Ca2CrNbO6 in P21/c by PBEsol (remark: not the ground state) → total magnetic moment per atom 0.3 μB per atom
CaFe3N3 in P21/m by r²SCAN → main component V<sub>zz</sub> of the EFG tensor at Ca -1.60 ×10²¹ V/m², electric field gradient asymmetry η at the calcium nucleus 0.24, magnitude of the Ca quadrupole coupling constant 1.58 MHz, highest nuclear quadrupole resonance frequency of calcium 0.337 MHz
strontium cobalt iridium boride SrCoIrB<sub>2</sub> in I-4m2 by r²SCAN → 450 nm reflectance 29 %, 550 nm reflectance 41 %, 633 nm reflectance 44 %, 650 nm reflectance 44 %
Y-Mg-Pd compound Y<sub>5</sub>Mg<sub>4</sub>Pd in P4/mmm by r²SCAN → μ_0M_s 0.033 T, P(E<sub>F</sub>) 7 %
F-43m CuI(111)A on P-3m1 CaCd2As2(0001) by r2SCAN+rVV10 with HSE06 band edges → valence band offset ΔE<sub>v</sub> (positive if lower in CaCd<sub>2</sub>As<sub>2</sub>) -0.284 eV, conduction band offset ΔE<sub>c</sub> (positive if lower in CaCd<sub>2</sub>As<sub>2</sub>) 1.37 eV
Mg-Ga-Sn compound Mg<sub>3</sub>Ga<sub>3</sub>Sn in Cmmm by r²SCAN → main component V<sub>zz</sub> of the EFG tensor at Sn -6.63 ×10²¹ V/m², electric field gradient asymmetry η at the tin nucleus 0.24
calcium manganese germanide CaMn<sub>3</sub>Ge<sub>2</sub> in P6<sub>3</sub>/mmc by r²SCAN → average net Bader charge per Ca atom 1.41 e, average net Bader charge per Mn atom 0.37 e, average net Bader charge per Ge atom -1.27 e
Ca-Zn compound CaZn<sub>3</sub> in Cmcm by r²SCAN → main component V<sub>zz</sub> of the EFG tensor at Ca 1.37 ×10²¹ V/m², electric field gradient asymmetry η at the calcium nucleus 0.61, magnitude of the Ca quadrupole coupling constant 1.35 MHz, highest nuclear quadrupole resonance frequency of calcium 0.278 MHz
ordered Ga<sub>0.25</sub>Al<sub>0.75</sub>P<sub>0.75</sub>Sb<sub>0.25</sub> in R3m by r²SCAN → harmonic mean of the directional hole effective masses 0.276 m_e, shear modulus (VRH average) 46.37 GPa, Young's modulus E in the Hill approximation 116.2 GPa, elastic tensor component C<sub>11</sub> 147.1 GPa, elastic tensor component C<sub>12</sub> 47.02 GPa
HfIrIn5 in P4/mmm by HISS → V/N 21 Å3/atom
Y-Pt-In compound YPt<sub>2</sub>In in P6<sub>3</sub>/mmc by r²SCAN → computed band gap 0.0 eV
Co-Al-Sn compound Co<sub>2</sub>AlSn<sub>2</sub> in P-3m1, +2% biaxial strain parallel to (10-10) by MGGAC → computed band gap 0.0 eV
Sr-Zn-In compound SrZnIn in P6<sub>3</sub>/mmc by r²SCAN → real relative permittivity (n² − k²) at 633 nm -11, imaginary dielectric function ε<sub>2</sub>(633 nm) 12
Mn-Au-Al compound MnAu<sub>5</sub>Al in P4/mmm by PBEsol → DOS near E<sub>F</sub> (about ±0.4 eV) 0.378 states/eV per atom, largest on-site spin moment 4.221 μB
hafnium vanadium molybdenum nitride HfVMo<sub>2</sub>N<sub>4</sub> in P3m1, -0.5% biaxial strain parallel to (0001) by r²SCAN → cell parameter a 2.871 Å, lattice parameter c 11.24 Å, density 9.874 g/cm³, mean distance to the closest neighbouring atom 2.146 Å, minimum distance from N to its nearest neighbors 2.077 Å, maximum first-shell N–neighbour separation r<sub>max</sub> 2.255 Å
Ti<sub>3</sub>O<sub>5</sub>F in P-1 by r2SCAN+U → opposite-spin valence band edge below the VBM 2.22 eV, spin splitting between the conduction band edges 0.06 eV
Ba-Zn-Al compound Ba<sub>2</sub>ZnAl<sub>7</sub> in P-4m2 by SevenNet-0 (machine-learned potential) → wavenumber of the lowest-lying optical phonon at the Brillouin zone centre (negative if imaginary) 28.78 cm^-1
HgC4N2H4Br2 in C2/m by HSE06 (remark: doubtful: this method may have relaxed the cell to another structure than the given one) → V/N 18 Å3/atom; vs measured: volume = 14.24 Å³/atom (100 K, diffraction)
Ag2ZrTi2S6 in P-31m by HSE06 → magnitude of the largest Ti magnetic moment within atomic spheres 0.77 μB
rubidium potassium selenide RbKSe<sub>5</sub> in Cm, (010) slab, film thickness 16.8 Å by r2SCAN+D3(BJ) → surface electron affinity (EA) 3.5 eV
Ba-Ag-In compound Ba<sub>2</sub>Ag<sub>3</sub>In<sub>6</sub> in P-62m by r²SCAN → density of states at the Fermi energy 0.40 per eV per atom
Rh-Zn-In compound Rh<sub>2</sub>ZnIn<sub>5</sub> in P4<sub>2</sub>/m, (001) slab, film thickness 3.6 Å by HSE03 → DOS near E<sub>F</sub> (about ±0.2 eV) 0.589 states/eV per atom
silver vanadium oxide Ag<sub>3</sub>VO<sub>4</sub> in I-42m, holes in the valence band by r2SCAN + spin-orbit coupling (remark: The undoped crystal's own electrons and holes change the coefficient by 10 μV/K or more up to 10¹⁸ per cm³ at 600 K and up to 10¹⁹ at 900 K, and the second set's often at heavier doping and lower temperature too. Those values, of which some even have their sign reversed, hang on the gap, and on giving electrons and holes the same relaxation time. r2SCAN usually makes a gap too narrow. HSE06 gives these bands a gap of 1.98 eV) → thermoelectric power at room temperature and a carrier density of 1e+18 cm⁻³ 676 uV/K, thermoelectric power at room temperature and a carrier density of 1e+19 cm⁻³ 478 uV/K, thermoelectric power at room temperature and a carrier density of 1e+20 cm⁻³ 285 uV/K, thermoelectric power at room temperature and a carrier density of 1e+21 cm⁻³ 117 uV/K
magnesium zirconium oxide MgZr<sub>2</sub>O<sub>5</sub> in Cmcm, (100) slab by r²SCAN → surface energy 1.0 J m⁻²